First-principles data

Compound & Space group & System & Theory & Result & measured \\
\hline
BaS3 & P-421m & -3% biaxial strain in the (110) plane & DFT-PBEsol & lattice parameter a 6.752 Å; c lattice constant 3.986 Å; volumetric mass density 4.272 g cm⁻³; mean nearest-neighbour (NN) spacing 2.340 Å; distance from barium to the closest atom in its first coordination shell 3.126 Å; longest Ba–neighbour distance in the first coordination sphere 3.476 Å & unstrained BaS3 (P-421m): a = 6.871, c = 4.168 Å (single crystal, X-ray diffraction), density 3.94 g/cm³ \\
TiAl & P$\bar{6}$m2 & - & DFT-PBEsol & lattice parameter a 2.849 Å; c lattice constant 4.615 Å; volumetric mass density 3.832 g cm⁻³; mean nearest-neighbour (NN) spacing 2.834 Å & TiAl (P4/mmm): density 3.91 g/cm³ \\
ordered SnS$_{1.5}$Se$_{0.5}$ & P3m1 & Cl at the Se position (ClSe), 1 out of 4 & PBE+D3(BJ) & lattice parameter a 3.712 Å; c lattice constant 11.70 Å; mean dopant–neighbour distance over the 3 closest atoms 2.759 Å; relative change in mean atomic volume -0.083 % & - \\
EuZnSi & Immm & under biaxial strain of -1.6% in the (100) plane & DFT-PBEsol & lattice parameter a 4.211 Å; unit-cell edge length b 7.169 Å; c lattice constant 7.973 Å; volumetric mass density 6.772 g cm⁻³; mean nearest-neighbour (NN) spacing 2.621 Å; distance from europium to the closest atom in its first coordination shell 3.099 Å & - \\
CaF2-type NiSi$_{2}$ & - & pressure: 2 GPa & DFT-PBEsol & lattice parameter a 5.367 Å; volumetric mass density 4.935 g cm⁻³; mean nearest-neighbour (NN) spacing 2.324 Å; distance from nickel to the closest atom in its first coordination shell 2.324 Å; longest Ni–neighbour distance in the first coordination sphere 2.324 Å; (V − V$_{0}$)/V$_{0}$ -1.216 % & NiSi2 (cubic, Fm-3m) at ambient pressure: density 4.803 g/cm³; NiSi2 (fluorite, Fm-3m) at ambient pressure: a = 5.395 Å \\
InGaSSe & - & sheet, two layers, parallel, Se over a hollow & PBE+D3(BJ) & lattice parameter a 3.801 Å; mean nearest-neighbour (NN) spacing 2.513 Å; vertical height h between the lowest and highest atoms 13.07 Å; interlayer separation d (center to center) 8.028 Å & - \\
TlBiS$_{2}$ & R$\bar{3}$m & pressure: 4 GPa & DFT-PBEsol & lattice parameter a 4.003 Å; c lattice constant 21.04 Å; volumetric mass density 8.149 g cm⁻³; mean nearest-neighbour (NN) spacing 2.848 Å; distance from bismuth to the closest atom in its first coordination shell 2.792 Å; longest Bi–neighbour distance in the first coordination sphere 2.792 Å & TlBiS2 (R-3m) at ambient pressure: a = 4.1, c = 21.9 Å (x-ray diffraction) \\
K$_{3}$Au$_{3}$Sb$_{2}$ & R$\bar{3}$m & Ge at the Sb position (GeSb), 1 out of 8 & DFT-PBE & lattice parameter a 6.396 Å; c lattice constant 21.63 Å; mean dopant–neighbour distance over the 3 closest atoms 2.490 Å; relative change in mean atomic volume -0.266 % & - \\
zinc-blende InSb & F$\bar{4}$3m & pressure: 2 GPa & DFT-PBEsol & lattice parameter a 6.431 Å; volumetric mass density 5.909 g cm⁻³; mean nearest-neighbour (NN) spacing 2.784 Å; distance from antimony to the closest atom in its first coordination shell 2.784 Å; longest Sb–neighbour distance in the first coordination sphere 2.784 Å; (V − V$_{0}$)/V$_{0}$ -4.142 % & InSb (F-43m) at ambient pressure: a = 6.479 Å (298 K); InSb (zincblende, F-43m) at ambient pressure: density 5780 kg/m³ (298 K) \\
AuGa$_{2}$ & Fm$\bar{3}$m & pressure: 10 GPa & DFT-PBEsol & lattice parameter a 5.908 Å; volumetric mass density 10.84 g cm⁻³; mean nearest-neighbour (NN) spacing 2.558 Å; distance from gold to the closest atom in its first coordination shell 2.558 Å; longest Au–neighbour distance in the first coordination sphere 2.558 Å; (V − V$_{0}$)/V$_{0}$ -8.509 % & AuGa2 (fluorite, Fm-3m) at ambient pressure: a = 6.063 Å \\
ZrS$_{3}$ & P2$_{1}$/m & vanadium at the Zr position, 25% V doping, +2% biaxial strain in the (001) plane & rVV10 & lattice parameter a 5.290 Å; unit-cell edge length b 3.746 Å; c lattice constant 8.804 Å; mean dopant–neighbour distance over the 8 closest atoms 2.577 Å; relative change in mean atomic volume -1.448 % & - \\
layered LiRhO$_{2}$ & - & under biaxial strain of -1% in the (0001) plane & DFT-PBEsol & lattice parameter a 3.020 Å; c lattice constant 14.05 Å; volumetric mass density 6.371 g cm⁻³; mean nearest-neighbour (NN) spacing 2.075 Å; distance from oxygen to the closest atom in its first coordination shell 2.049 Å; longest O–neighbour distance in the first coordination sphere 2.154 Å & unstrained LiRhO2 (CsCl2I type, R-3m): a = 3.02, c = 14.3 Å \\
NaNbO$_{3}$ & R3m & - & DFT-PBE & lattice parameter a 5.628 Å; c lattice constant 6.963 Å; volumetric mass density 4.274 g cm⁻³; mean nearest-neighbour (NN) spacing 2.024 Å; average distance between Na and its 12 nearest neighbours 2.837 Å & NaNbO3 (lueshite, Pbcm): density 4.575 g/cm³ (X-ray density) \\
α-quartz SiO$_{2}$ & P3$_{1}$21 & uniaxial [0001] strain of +3.6% & DFT-PBEsol & lattice parameter a 4.953 Å; c lattice constant 5.650 Å; volumetric mass density 2.494 g cm⁻³; mean nearest-neighbour (NN) spacing 1.622 Å; distance from silicon to the closest atom in its first coordination shell 1.622 Å; longest Si–neighbour distance in the first coordination sphere 1.625 Å & unstrained SiO2 (quartz, P3221): a = 4.91, c = 5.41 Å (powder, natural mineral in iron ore, XRD Rietveld refinement); unstrained SiO2 (β-quartz (low-temperature form, trigonal), P3121): density 2.65 g/cm³ (293 K) \\
K$_{2}$PdBr$_{4}$ & P4/mmm & uniaxial [001] strain of +3% & DFT-r2SCAN & lattice parameter a 7.405 Å; c lattice constant 4.423 Å; volumetric mass density 3.452 g cm⁻³; mean nearest-neighbour (NN) spacing 2.736 Å; distance from bromine to the closest atom in its first coordination shell 2.458 Å; longest Br–neighbour distance in the first coordination sphere 2.458 Å & unstrained K2PdBr4 (P4/mmm): a = 7.409, c = 4.309 Å (diffraction), density 3.559 g/cm³ \\
NiSi$_{3}$P$_{4}$ & I$\bar{4}$2m & - & DFT-PBEsol & lattice parameter a 5.163 Å; c lattice constant 10.35 Å; volumetric mass density 3.211 g cm⁻³; mean nearest-neighbour (NN) spacing 2.191 Å; distance from phosphorus to the closest atom in its first coordination shell 2.142 Å; longest P–neighbour distance in the first coordination sphere 2.280 Å & a = 5.155, c = 10.345 Å (tetragonal famatinite type, 300 K, powder XRD) \\
AlB2-type VB$_{2}$ & P6/mmm & - & DFT-PBEsol & lattice parameter a 2.983 Å; c lattice constant 2.988 Å; volumetric mass density 5.233 g cm⁻³; mean nearest-neighbour (NN) spacing 1.908 Å; average distance between V and its 12 nearest neighbours 2.280 Å & a = 3, c = 3.1 Å (hexagonal), density 5.1 g/cm³ (hexagonal, X-ray) \\
skutterudite IrSb$_{3}$ & - & - & DFT-r2SCAN & lattice parameter a 9.327 Å; volumetric mass density 9.128 g cm⁻³; mean nearest-neighbour (NN) spacing 2.636 Å; distance from iridium to the closest atom in its first coordination shell 2.636 Å; longest Ir–neighbour distance in the first coordination sphere 2.636 Å & a = 9.253 Å (skutterudite, 298 K), density 9.35 g/cm³ (skutterudite) \\
ordered Ge$_{0.5}$Si$_{0.5}$C & R3m & - & DFT-r2SCAN & lattice parameter a 3.153 Å; c lattice constant 16.17 Å; volumetric mass density 4.463 g cm⁻³; mean nearest-neighbour (NN) spacing 1.774 Å & - \\
ordered Zr$_{0.5}$Ti$_{0.5}$Si$_{0.75}$Ge$_{0.25}$ & P1 & Sb at the Si position (SbSi) (site 2 of 3), 1 out of 12 & DFT-PBEsol & lattice parameter a 3.711 Å; unit-cell edge length b 5.192 Å; c lattice constant 7.315 Å; mean dopant–neighbour distance over the 9 closest atoms 2.799 Å; relative change in mean atomic volume 1.935 % & - \\
Ba$_{2}$N & R$\bar{3}$m & pressure: 0.5 GPa & DFT-r2SCAN & lattice parameter a 3.987 Å; c lattice constant 22.70 Å; volumetric mass density 4.601 g cm⁻³; mean nearest-neighbour (NN) spacing 2.742 Å; distance from nitrogen to the closest atom in its first coordination shell 2.742 Å; longest N–neighbour distance in the first coordination sphere 2.742 Å & Ba2N (R-3m) at ambient pressure: a = 4.029, c = 22.425 Å (293 K) \\
Heusler TiNi$_{2}$Sn & - & - & DFT-PBEsol & lattice parameter a 6.038 Å; volumetric mass density 8.567 g cm⁻³; mean nearest-neighbour (NN) spacing 2.615 Å; distance from tin to the closest atom in its first coordination shell 2.615 Å; longest Sn–neighbour distance in the first coordination sphere 2.615 Å & a = 6.09 Å (L2_1), density 8.35 g/cm³ (AlCu2Mn type, powder, X-ray density) \\
ordered Sn$_{0.5}$Ge$_{0.5}$Se$_{2}$ & Cmmm & - & DFT-PBE & lattice parameter a 8.993 Å; unit-cell edge length b 9.048 Å; c lattice constant 3.926 Å; volumetric mass density 5.272 g cm⁻³; mean nearest-neighbour (NN) spacing 2.628 Å & - \\
MoRu & P$\bar{6}$m2 & Au at the Ru position (AuRu), 1 out of 18 & DFT-PBE & lattice parameter a 2.769 Å; c lattice constant 4.459 Å; mean dopant–neighbour distance over the 12 closest atoms 2.799 Å; relative change in mean atomic volume 0.568 % & - \\